{"formula": "cubic antiperovskite K₃OI", "xc": "r2SCAN+rVV10", "me* [mₑ]": 0.36}
{"formula": "lithium hexafluoroplatinate(IV)", "sg": "#136", "xc": "r2SCAN meta-GGA", "atomic volume [Å^3/atom]": 10.8, "experimental value": "volume 10.93 Å³/atom (150 K, diffraction)"}
{"formula": "LaOS(201)/InP(100)", "xc": "r2SCAN+rVV10 with HSE06 band edges", "valence band offset (film relative to the substrate) [eV]": -0.348, "conduction band offset (film relative to the substrate) [eV]": 0.783}
{"formula": "LiPbPO₄", "sg": "#33", "xc": "r2SCAN meta-GGA", "electron density-of-states effective mass [mₑ]": 1.8, "conduction band effective density of states Nc at 300 K [cm^-3]": 6.2e+19, "energy difference between the first and second conduction bands [eV]": 0.00, "hole effective mass mp* [mₑ]": 5.1, "density-of-states mass md* for holes [mₑ]": 6.1, "valence band effective density of states Nv at 300 K [cm^-3]": 3.8e+20}
{"formula": "K₂MgCl₄", "sg": "#139", "case": "electrons", "xc": "HSE06 + spin-orbit coupling", "maximum S²σ/τ at 300 K [×10¹⁰ W/(m K² s)]": 2.7, "maximum S²σ/τ at 600 K [×10¹⁰ W/(m K² s)]": 7.3, "maximum S²σ/τ at 900 K [×10¹⁰ W/(m K² s)]": 13}
{"formula": "Tl₃AsPo₃", "sg": "#160", "xc": "r2SCAN+rVV10", "⟨V_Bader⟩(Tl) [Å3]": 33.1, "⟨V_Bader⟩(As) [Å3]": 26.0, "⟨V_Bader⟩(Po) [Å3]": 39.6}
{"formula": "Ga₄AsP₃", "sg": "#215", "case": "(100) surface, half a layer of Ga termination above AsP, from the bulk band edges", "xc": "r2SCAN meta-GGA", "surface IP [eV]": 4.93}
{"formula": "Sb₂Te₅", "sg": "#12", "xc": "r2SCAN + spin-orbit coupling", "remark": "The undoped crystal's own electrons and holes change the coefficient by 10 μV/K or more up to 10¹⁹ per cm³ at 600 K and up to 10¹⁹ at 900 K, and the second set's often at heavier doping and lower temperature too. Those values, of which some even have their sign reversed, hang on the gap, and on giving electrons and holes the same relaxation time. r2SCAN usually makes a gap too narrow. HSE06 gives these bands a gap of 0.49 eV", "S_undoped(300 K) [μV/K]": -165, "S_undoped(600 K) [μV/K]": -114, "S_undoped(900 K) [μV/K]": -99}
{"formula": "Sr₃O₂(SO₄)", "sg": "#36", "xc": "r2SCAN meta-GGA", "electron density-of-states effective mass [mₑ]": 0.51, "conduction band effective density of states Nc at 300 K [cm^-3]": 9.1e+18, "energy difference between the first and second conduction bands [eV]": 1.53, "hole effective mass mp* [mₑ]": 2.3, "density-of-states mass md* for holes [mₑ]": 8.7, "valence band effective density of states Nv at 300 K [cm^-3]": 6.4e+20}
{"formula": "C19H12ClN3O", "sg": "P-1", "xc": "r2SCAN+rVV10", "EFG Vzz (O) [×10²¹ V/m²]": -17.4, "asymmetry parameter of the electric field gradient at O": 0.28, "O NQCC (absolute value) [MHz]": 10.8, "max. NQR freq. (O) [MHz]": 3.19, "EFG Vzz (Cl) [×10²¹ V/m²]": 33.8, "asymmetry parameter of the electric field gradient at Cl": 0.13}
{"formula": "KRb₃Ag₄Se₄", "sg": "#107", "case": "+3.6% shear, axes [001] and [110]", "xc": "optPBE-vdW", "theoretical lowest direct bandgap [eV]": 0.482}
{"formula": "LaCuAgSn2", "sg": "I-4m2", "xc": "r2SCAN meta-GGA", "ε1 at 633 nm": 3.9, "imaginary part of the dielectric function at 633 nm": 18}